Task: estimate the r²SCAN result for Sr3Cu3P4O16 (C2/c, no. 15).
Answer: electron effective mass m* 28.00 m₀

Task: estimate the r²SCAN result for a largely disordered Mg3Hf/Al2O3 stack, with 7 interfacial O atoms per nm² (remark: a learned potential made the glass).
Answer: vacuum work function of the electrode cleaved from the insulator 3.345 eV

Q: What does HSE06 give for BeGa2S4 (beryllium gallium sulfide) (I-42m, no. 121)?
A: The calculated Eg^dir is 3.43 eV and the calculated Eg^SOC is 3.41 eV.

Q: What does r²SCAN give for the Pt-Zn-Ga compound Pt2ZnGa4 (R-3m, no. 166)?
A: The total DOS at the Fermi energy calculated with SOC is 0.42 per eV per atom.

Q: What does r²SCAN give for Cd2Si3Se4S4 (P-4)?
A: The magnetic moment per atom is 0.00 μB/atom.

Measurements on Ta (Im-3m) find a volume of 18.06 Å³/atom (diffraction).
Q: What does PET-MAD-S 1.6 (machine-learned potential) give for tantalum (Im-3m, no. 229)?
A: The cell volume per atom is 18.1 Å³/atom.

Q: What does r²SCAN give for the La-Rh-Cu compound LaRh2Cu4 (I4/mmm, no. 139)?
A: The unscreened Drude ħω_p is 3.36 eV, the lowest plasmon frequency is 10.29 eV, the plasmonic FOM (−Re ε/Im ε) at 633 nm is 0.20, the solar absorptivity of the opaque material is 39 %, the visible light transmission (VLT) through a 10 nm film is 27 % and the width of the hyperbolic region is 0.00 eV.

Task: estimate the r²SCAN result for α-lithium gallate (R-3m, no. 166).
Answer: vibrational Helmholtz energy A_vib at 50 K 69 meV/atom, vibrational Helmholtz energy A_vib at 100 K 68 meV/atom, vibrational Helmholtz energy A_vib at 200 K 62 meV/atom, vibrational Helmholtz energy A_vib at 298 K 49 meV/atom, vibrational Helmholtz energy A_vib at 600 K -27 meV/atom and vibrational Helmholtz energy A_vib at 1000 K -183 meV/atom

Q: What does HSE06 give for Pb2MgZnS4 (lead magnesium zinc sulfide) (Pm, no. 6)?
A: The calculated energy gap is 2.48 eV.

Q: What does r2SCAN+rVV10 give for C12H20Cl2CuN4O12 (P-1, no. 2)?
A: The mean Bader atomic volume of nitrogen is 11.2 Å^3, the mean Bader atomic volume of hydrogen is 6.0 Å^3, the mean Bader atomic volume of copper is 9.6 Å^3, the mean Bader atomic volume of carbon is 8.2 Å^3, the mean Bader atomic volume of oxygen is 15.3 Å^3 and the mean Bader atomic volume of chlorine is 5.5 Å^3.

Q: What does r2SCAN+rVV10 and r2SCAN give for FeTa2S6 (iron tantalum sulfide) (Cm, no. 8)?
A: The elastic constant C44 is 9.7 GPa, the elastic constant C55 is 12.6 GPa, the elastic constant C66 is 60.6 GPa, the elastic constant C15 is -2.1 GPa, the elastic constant C25 is 2.5 GPa and the elastic constant C35 is 0.1 GPa.

Task: estimate the r2SCAN+U result for NaCoGaF6 (P-31c).
Answer: formation energy relative to the convex hull 4 meV/atom and crystallographic density Dx 3.91 g/cc

Q: What does r²SCAN give for the Ba-In-Ga compound Ba3InGa3 (C2/m, no. 12)?
A: The magnetic moment per atom is 0.06 μB/atom.

Q: What does r2SCAN+rVV10 give for CrMoS4 (chromium molybdenum sulfide) (P-6m2, no. 187) (300 K)?
A: The phonon thermal conductivity in the a direction inside one 100 nm grain is 36 W/mK, the single-grain lattice thermal conductivity κl (b axis, 100 nm grain) is 36 W/mK and the lattice contribution to the thermal conductivity along c within one grain of size 100 nm is 0.70 W/mK.

Q: What does r²SCAN give for sodium bifluoride (Pnnm, no. 58)?
A: The 1s orbital population per H atom (occupied states) is 0.3, the mean energy of the filled hydrogen 1s states measured from the valence band edge is -4.51 eV, the 2p orbital population per F atom (occupied states) is 5.7 and the mean energy of the filled fluorine 2p states measured from the valence band edge is -0.78 eV.

Q: What does r²SCAN give for LaPd6As4 (lanthanum palladium arsenide) (P-6m2, no. 187)?
A: The D(EF) is 0.46 per eV per atom.